First-principles data

DFT-LDA predicts that the Cu$_{3}$SbTe$_{4}$ (100) surface (space group I$\bar{4}$2m) (12.1 Å thin film) (remark: doubtful: the average over energy may be far from the value at the Fermi level itself, and can even change the other way) has a density of states within about 0.2 eV of the Fermi energy of 0.425 states/eV per atom. HSE06 hybrid DFT predicts that CsAsN2 (space group Fd-3m) has a minimum optical phonon frequency ω$_{min}$ at the Γ point (imaginary modes negative) of -193.0 1/cm. r2SCAN meta-GGA predicts that V3MnRu2 (space group P4/mmm) has a DOS at E$_{F}$ of 0.85 per eV per atom. r2SCAN+rVV10 gives amorphous Sn44Al35In21 oxide (remark: a learned potential made the glass) a mean Born charge of Al of 2.89 e, a mean Born charge of In of 3.28 e, a mean Born charge of O of -2.01 e and a mean Born charge of Sn of 3.97 e. r2SCAN meta-GGA predicts that a (110) surface slab of Sr$_{3}$MgIn$_{2}$ (roughly 9 Å in thickness, outermost In sites occupied by Al) (remark: doubtful) has a density of states within about 0.2 eV of the Fermi energy of 0.832 states/eV per atom. r2SCAN+rVV10 gives orthorhombic SnSe (space group Pnma) a dω/dP of the highest-frequency phonon of 0.5 cm-1/GPa, a Gruneisen parameter of the highest phonon mode of 0.07, a minimum mode Grüneisen parameter for frequencies at or above 50 cm-1 of -0.8 and a volumetric elastic modulus of 29 GPa. In the lab, SnSe (Pnma) shows a bulk modulus of 39.8 GPa (GeS-type orthorhombic (Phase I), powder, 300 K, EOS fit to synchrotron XRD P-V data). r2SCAN meta-GGA predicts that Sc3MnIr4 (space group P4/mmm) has a bulk elastic modulus of 186 GPa. r2SCAN+rVV10 gives AgCuF$_{5}$ (space group Cmcm) a μ_Ag of -0.44 μB and a μ_Cu of 1.13 μB. r2SCAN meta-GGA gives SmRhIn$_{2}$ (space group Cmcm) an EFG V$_{zz}$ (Rh) of 7.53 ×10²¹ V/m², a (V$_{xx}$ − V$_{yy}$)/V$_{zz}$ at the Rh site of 0.60, an EFG V$_{zz}$ (In) of 8.23 ×10²¹ V/m², a (V$_{xx}$ − V$_{yy}$)/V$_{zz}$ at the In site of 0.22, an In NQCC (absolute value) of 154 MHz and a highest-frequency In NQR line of 25.5 MHz. r2SCAN meta-GGA predicts that güggenite (Cu$_{2}$MgO$_{3}$) (at a temperature of 300 K) has a phononic part of the thermal conductivity of 18 W/m·K, a k$_{L}$ (no isotope scattering) of 18 W/m·K, a κ$_{ph}$ with boundary scattering for 100 nm grains of 8.9 W/m·K, a phonon thermal diffusivity of 5.4 mm²/s, a constant-volume volumetric heat capacity ρc_v of 3.31 MJ/(m³ K) and an anharmonic linewidth/frequency (heat-capacity-weighted, %) of 1.5. r2SCAN meta-GGA predicts that Na2SiO3 (space group Cmc21) has an EFG V$_{zz}$ (Na) of 0.52 ×10²¹ V/m², a (V$_{xx}$ − V$_{yy}$)/V$_{zz}$ at the Na site of 0.86, a Na NQCC (absolute value) of 1.31 MHz, a highest-frequency Na NQR line of 0.733 MHz, an EFG V$_{zz}$ (Si) of -4.49 ×10²¹ V/m² and a (V$_{xx}$ − V$_{yy}$)/V$_{zz}$ at the Si site of 0.73. r2SCAN+rVV10 predicts that Ag3TiTe4 (space group P-43m) has a shortest Ti–Te distance of 2.69 Å and a shortest Ag–Te distance of 2.73 Å. r2SCAN meta-GGA predicts that the CaMgPt$_{2}$Si$_{2}$ (10$\bar{1}$1) surface (space group P$\bar{3}$m1) (terminated by Mg over Pt and, on the other side, terminated by Pt over Si) has an average surface energy of 1.21 J m-2 and a mean direction-averaged surface stress (tensile positive) of 0.7 N/m. r2SCAN, against HSE06's band edges gives Mn on V's site in TiV2O7 (space group Pa-3) a position of the defect's donor level below E$_{CBM}$ of 1.70 eV, an acceptor ionisation energy (E$_{A}$ − E$_{V}$) of 2.54 eV, a deepest defect energy level (above the VBM or below the CBM, whichever is closer) of 1.70 eV, a defect PL peak position of 0.98 eV and a classical capture barrier of 0.32 eV. PBEsol+DMFT gives the CrAs$_{2}$ (100) surface (space group C2/m) (11.5 Å thin film) a theoretical band gap E$_{g}$ of 0.0 eV. r2SCAN + spin-orbit coupling gives holes in Sr4Hf3ZrO12 (space group P-1) a Seebeck coefficient S at T = 600 K and doping concentration 1e+18 cm⁻³ of 865 μV K⁻¹, a Seebeck coefficient S at T = 600 K and doping concentration 1e+19 cm⁻³ of 666 μV K⁻¹, a Seebeck coefficient S at T = 600 K and doping concentration 1e+20 cm⁻³ of 468 μV K⁻¹ and a Seebeck coefficient S at T = 600 K and doping concentration 1e+21 cm⁻³ of 271 μV K⁻¹. r2SCAN meta-GGA predicts that Fr$_{3}$Ca$_{2}$H$_{7}$ (space group I4/mmm) has an energy above the convex hull of 5 meV atom⁻¹, a crystallographic density D$_{x}$ of 4.65 g/cm³ and a heat of formation with spin-orbit effects included of -0.436 eV atom⁻¹. r2SCAN+rVV10 gives HgGe2Br4 (space group Cm) a formation enthalpy of -0.4 eV atom⁻¹. r2SCAN meta-GGA gives AgPdGaO$_{4}$ (space group Imma) an energy above the convex hull of 46 meV atom⁻¹, a cohesion energy of 4.00 eV atom⁻¹ and a crystallographic density D$_{x}$ of 6.95 g/cm³. r2SCAN meta-GGA predicts that Au$_{2}$Zn$_{2}$Al (space group Pmmn) has an absorption cross section per unit volume of a small sphere in water from 400 to 700 nm of 21 μm²/μm³ and an absorption cross section per unit volume of a small sphere in water from 700 to 1350 nm of 1.7 μm²/μm³. r2SCAN+rVV10 gives Rb2LiYSb2 (space group Ibam) an energy separation between the two highest valence bands of 0.52 eV. rev-vdW-DF2 predicts that Hf$_{2}$Ge$_{2}$SeS (space group P4mm) has an atomic volume of 18 Å³/atom. r2SCAN meta-GGA gives Ba$_{16}$MnHf$_{7}$O$_{32}$ (space group P4/mmm) a magnetization M of 0.0 μB per atom. r2SCAN meta-GGA gives CdZn4S3Te2 (space group R3m) (at 1 GPa) a minimum optical phonon frequency ω$_{min}$ at the Γ point (imaginary modes negative) of 27.59 1/cm. r2SCAN meta-GGA predicts that SrCaPd (space group P2$_{1}$/c) has a shear modulus G of 13.4 GPa, an elastic modulus (E) of 34.5 GPa, a lateral contraction ratio ν of 0.29, a crystallographic density D$_{x}$ of 4.08 g/cm³, a bulk modulus (K) of 25.2 GPa and a universal anisotropic index of 0.86. r2SCAN+rVV10 predicts that the I4/mcm Hf$_{2}$Si(101)/P$\bar{3}$m1 SrMg$_{2}$Sb$_{2}$(0001) interface (remark: this method failed a lab check: work of separation) has an interfacial work of separation of 1.75 J m-2. rVV10 gives CuPtF$_{6}$ (space group R$\bar{3}$) a magnetization M of 0.1 μB per atom. r2SCAN+rVV10 predicts that rhombohedral Sb2Se3 (space group R-3m) has a magnetization M of 0.0 μB per atom. r2SCAN meta-GGA gives the anti-ReO3 Cu$_{3}$N (210) surface (terminated by Cu$_{2}$N over Cu, from the bulk band edges) an E$_{vac}$ − E$_{CBM}$ of 4.4 eV. r2SCAN meta-GGA gives NaH (space group Fm$\bar{3}$m) a mean Na on-site force constant of 39 N/m and a mean H on-site force constant of 33 N/m. r2SCAN meta-GGA predicts that Pd$_{2}$SbO$_{6}$ (space group P4$_{2}$/mnm) has an absorption cross section per unit volume of a small sphere in water from 400 to 700 nm of 11 μm²/μm³ and an absorption cross section per unit volume of a small sphere in water from 700 to 1350 nm of 13 μm²/μm³. r2SCAN meta-GGA gives Ti$_{2}$FeRh (space group Fm$\bar{3}$m) an atomic volume of 14 Å³/atom.